Argon (Ar)
Electron affinity: no stable anion

Bromine (Br)
Electron affinity: 3.36 eV

Antimony (Sb)
Electron affinity: 1.05 eV

Rhenium (Re)
Electron affinity: 0.060 eV

Barium (Ba)
Electron affinity: 0.14 eV

Ruthenium (Ru)
Electron affinity: 1.05 eV

Osmium (Os)
Electron affinity: 1.08 eV

Palladium (Pd)
Electron affinity: 0.56 eV

Hafnium (Hf)
Electron affinity: 0.18 eV

Boron (B)
Electron affinity: 0.28 eV